Simulation summary

Ca3ReC3 in P63/m
functional: r²SCAN
V/N: 19.1 Å^3/atom

CrB-type nickel monoboride, pressure: 9 GPa
functional: DFT-LDA
theoretical band-gap energy: 0.00 eV
experimental value: NiB (Cmcm) at ambient pressure: band gap = 0 eV (metallic, no gap)

CsGaSI2 in P-1
functional: r²SCAN
formation energy from the elements: -1.14 eV per atom

K3Na2Mn5O10 in P21/m
functional: r²SCAN+U+rVV10
maximum atomic magnetic moment μ_max: 3.30 Bohr magnetons
magnetization: 0.00 T
E(lowest non-FM order) − E(FM): -59 meV per magnetic atom

strontium polonide in Fm-3m
functional: HSE06, on the structure from r²SCAN+rVV10, of the electrons alone, at long wavelengths
birefringence Δn calculated with HSE06: 0.000
refractive index n (HSE06): 2.477

MgMn4Se5 in I-4
functional: HSE
theoretical band-gap energy: 3.26 eV

KYS2 in R-3m
functional: GGA-PBE
low-frequency dielectric constant: 12.4

LiBaCl3 in Imma
functional: r²SCAN, of the electrons alone, at long wavelengths
optical refractive index: 1.753
linear birefringence: 0.024

Si2NH7 in P21
functional: r²SCAN+D4
calculated density: 1.15 g/cm^3
energy relative to competing phases: 66 meV atom⁻¹

Ta2Ge in I4/mcm
functional: r²SCAN+rVV10
calculated density: 14.49 g/cm^3
cohesive energy (E_coh): 7.27 eV per atom
DOS at the Fermi level: 0.58 per eV per atom

TiNbN2 in P-3m1
functional: GGA-PBEsol
elastic stiffness coefficient c33: 645.8 GPa
elastic stiffness coefficient c44: 117.8 GPa
Poisson's ratio (Voigt–Reuss–Hill average): 0.276
polycrystalline P-wave velocity: 8.711 km/s
S-wave velocity of the polycrystalline material: 4.846 km/s
elastic Debye temperature θD: 748.5 K

AlBPSb in P3m1, pressure: 3 GPa
functional: PET-MAD-S 1.6 (machine-learned potential)
V/N: 18.9 Å^3/atom

wurtzite ZnO in P63mc, +1.6% biaxial strain in the (0001) plane
functional: PBE0@PBE
theoretical band-gap energy: 3.28 eV
experimental value: unstrained ZnO (P63mc): band gap = 3.3 eV (298 K)

Pb3Br2F4 in P-3m1
functional: HSE06+D3
V/N: 22.7 Å^3/atom

SrCdSi2O6 in C2/c
functional: r²SCAN
net spin moment: 0.00 μ_B/atom

In2SeS in Cm, 2D form, 1 ML
functional: r²SCAN+D3(BJ)
energy of cleavage: 0.39 J/m^2

SrPbAlNbO6 in Imm2
functional: r²SCAN
theoretical band-gap energy: 0.00 eV

CsYHgSe3 in Cmcm
functional: G0W0@r²SCAN (with r²SCAN's spin-orbit coupling added)
theoretical direct bandgap Eg,dir (G0W0 with SOC): 2.72 eV
theoretical minimum direct gap minus fundamental gap from G0W0 with spin-orbit coupling: 0.00 eV

SnICl in P21/c
functional: HSE06+D3
theoretical direct gap Eg^dir: 3.39 eV
calculated density: 5.18 g/cm^3

thallium antimony disulfide in R3
functional: r²SCAN
V/N: 27.6 Å^3/atom
experimental value: TlSbS2 (P-1): volume = 26.66 Å³/atom (diffraction)

MgMnCl6 in R3
functional: r²SCAN+rVV10
maximum eigenvalue of the hole effective-mass tensor: 7.84 m_0
vertical energy spacing from the valence band edge to the next band below: 0.09 eV
smallest splitting between the lowest and next conduction bands near the conduction band minimum: 0.02 eV
closest approach in energy of the top valence band to the next lower band around the VBM: 0.01 eV

CuGaS2 containing 10^16 Mg atoms/cm³, grown at 950 °C, anion richness 1 (0 = anion-poor, 1 = anion-rich) and copper share 1
functional: VASP (PBEsol with hybrid band edges)
log10 of the free hole concentration p in cm⁻³: 18.33
base-10 logarithm of the equilibrium solubility in cm⁻³: 20.35
chemical potential excess over saturation: -1.11 eV

PbHgTe2 in P3m1, 2D form, 2L
functional: rev-vdW-DF2
energy of cleavage: 0.29 J/m^2

W2PtAl5 in P4/mmm
functional: GGA-PBE
V/N: 15.4 Å^3/atom

TaMoCAs in P3m1
functional: r²SCAN
V/N: 13.6 Å^3/atom

TmCoIn5 in P4/mmm
functional: GGA-PBE
K0: 68 GPa

lithium zinc chloride in I-42m
functional: r²SCAN+rVV10
V/N: 22.3 Å^3/atom
experimental value: Li2ZnCl4 (Fd-3m): volume = 19.77 Å³/atom (diffraction)

TiWGe2 in P4mm
functional: PET-MAD-S 1.6 (machine-learned potential)
elastic stiffness coefficient c44: 68.60 GPa
Poisson's ratio (Voigt–Reuss–Hill average): 0.252
polycrystalline P-wave velocity: 5.157 km/s
S-wave velocity of the polycrystalline material: 2.968 km/s
elastic Debye temperature θD: 393.3 K

ThTa2O7 in C2/m
functional: r²SCAN
theoretical band-gap energy: 3.22 eV

zirconium nitride bromide in P4/nmm
functional: r²SCAN
high-frequency dielectric constant: 5.94

BaGd3Pt4 in Pmmn
functional: r²SCAN
calculated density: 11.79 g/cm^3
energy relative to competing phases: 33 meV atom⁻¹
cohesive energy (E_coh): 5.75 eV per atom
DOS at the Fermi level: 0.52 per eV per atom

CaCu2O2 in I41/amd
functional: GGA-PBE
low-frequency dielectric constant: 45.9